DFT results

Al3ClK4O12Si3 sodalite, evaluated at temperature T = 600 K | DFT-r2SCAN | κ_lat: 1.5 W/(m·K) | k_L (no isotope scattering): 1.5 W/(m·K) | phonon thermal conductivity for a grain size of 100 nm: 1.4 W/(m·K) | lattice thermal diffusivity: 0.73 mm²/s | volumetric specific heat at constant volume: 2.11 MJ/(m³ K) | heat-capacity-weighted anharmonic phonon linewidth as a percentage of frequency: 6.6
La2MnSn (R3m) | DFT-HSE06 (remark: not the ground state) | lowest Γ-point phonon frequency excluding acoustic modes (imaginary reported as negative): 81.12 1/cm
ZnInAlO4 (Cmcm), Zn vacancy, in the growth that favours it most | r2SCAN with HSE06 band edges | defect formation energy ΔH_D,q (q = +2, E_F = E_V): 3.69 eV | defect formation energy ΔH_D,q (q = +1, E_F = E_V): 4.05 eV | defect formation energy ΔH_D,q (q = 0, E_F = E_V): 3.59 eV | defect formation energy ΔH_D,q (q = -1, E_F = E_V): 4.58 eV | defect formation energy ΔH_D,q (q = -2, E_F = E_V): 6.52 eV
P6_3/mmc Ti (10-10) on top of Pna2_1 BeSiN2 (100) | r2SCAN+rVV10 | smallest cross-interface atomic separation: 2.28 Å | dipole-induced potential shift at the interface: 0.667 eV
PdPtIn2 (Cmcm), (010) surface, slab: large | RPBE | RPBE-calculated hydrogen adsorption energy ΔE_H*: 0.04 eV | RPBE-calculated sulfur adsorption energy ΔE_S*: -0.31 eV | difference in energy of adsorption (H minus S) at the GGA-RPBE level: 0.35 eV
monoclinic CCs2N2 (C2/m) | r2SCAN0 | theoretical minimum direct energy gap: 4.942 eV
ZnC6H2O4N2·2H2O (P-1), C vacancy, site 2i at 0.09 0.88 0.38, in equilibrium with the phases into which the crystal would decompose | r2SCAN+rVV10 with HSE06 band edges | formation energy for E_F in the middle of the band gap: 0.12 eV
C3H6N6O (P21/c) | r2SCAN+rVV10 | volume per atom: 9.2 Å³ per atom [experimental value: volume 10.22 Å³/atom (295 K, diffraction)]